Computed values

- K2AgCuTe2 (P-6m2): PET-MAD-S 1.6+D3(BJ) (machine-learned potential) incompressibility 30 GPa
- Sr12Zn6In (Im-3): DFT-r2SCAN incompressibility 19 GPa
- Ca2N (R-3m): optB86b-vdW, Reuss's bound, as under hydrostatic pressure incompressibility 35 GPa [measured: bulk modulus 45 GPa (synchrotron powder XRD in a diamond-anvil cell at room temperature)]
- WSi5C6 (P3m1): DFT-PBEsol incompressibility 228 GPa
- Ti8C3N (P63mc): DFT-r2SCAN incompressibility 164 GPa
- Mg3BN3 (P4/mmm): DFT-PBEsol incompressibility 121 GPa
- LaScO (P4/nmm): DFT-PBEsol incompressibility 53 GPa
- Ca3SeS2 (P-3m1): DFT-r2SCAN incompressibility 58 GPa